Simulation summary

| formula | space group | theory | remark | result | expt. |
|---|---|---|---|---|---|
| AlAuHo | Pnma | DFT-r2SCAN | 4f levels left out | energy above hull 0.0 meV/atom; states at Fermi level 0.49 per eV per atom; unenhanced Sommerfeld coefficient 3.45 mJ/(mol K²); density 10.57 g/cm³; formation energy with spin-orbit coupling -0.895 eV/atom | - |
| full-Heusler MnRh₂Ti | - | DFT-r2SCAN | - | energy above hull 0.0 meV/atom; cohesive energy 5.46 eV/atom; states at Fermi level 0.29 per eV per atom; unenhanced Sommerfeld coefficient 2.72 mJ/(mol K²); density 8.94 g/cm³ | - |
| HoRhSn | P-62m | DFT-r2SCAN | 4f levels left out | energy above hull 0.0 meV/atom; states at Fermi level 0.54 per eV per atom; unenhanced Sommerfeld coefficient 3.84 mJ/(mol K²); density 10.4 g/cm³; formation energy with spin-orbit coupling -0.974 eV/atom | - |
| InPt₅Sn | P4/mmm | DFT-r2SCAN | - | energy above hull 42 meV/atom; cohesive energy 5.28 eV/atom; states at Fermi level 0.40 per eV per atom; unenhanced Sommerfeld coefficient 6.51 mJ/(mol K²); density 16.36 g/cm³; formation energy with spin-orbit coupling -0.372 eV/atom | - |
| CuO₄Pt | P2₁/c | DFT-r2SCAN | - | energy above hull 80 meV/atom; cohesive energy 3.99 eV/atom; states at Fermi level 0.30 per eV per atom; unenhanced Sommerfeld coefficient 4.20 mJ/(mol K²); density 8.74 g/cm³; formation energy with spin-orbit coupling -0.514 eV/atom | - |
| YZr2Co9 | R3m | DFT-r2SCAN | - | energy above hull 79 meV/atom; cohesive energy 4.95 eV/atom; states at Fermi level 1.08 per eV per atom; unenhanced Sommerfeld coefficient 30.6 mJ/(mol K²); density 8.08 g/cm³ | - |
| CoSn-type PbRh | - | DFT-r2SCAN | - | energy above hull 9 meV/atom; cohesive energy 4.28 eV/atom; states at Fermi level 0.32 per eV per atom; unenhanced Sommerfeld coefficient 1.52 mJ/(mol K²); density 12.29 g/cm³; formation energy with spin-orbit coupling -0.116 eV/atom | formation enthalpy -33 kJ/mol (high-temperature direct synthesis calorimetry) |
| BaIr | R-3m | r²SCAN+rVV10 | - | energy above hull 37 meV/atom; cohesive energy 5.16 eV/atom; states at Fermi level 0.67 per eV per atom; unenhanced Sommerfeld coefficient 3.14 mJ/(mol K²); density 7.70 g/cm³; formation energy with spin-orbit coupling -0.257 eV/atom | - |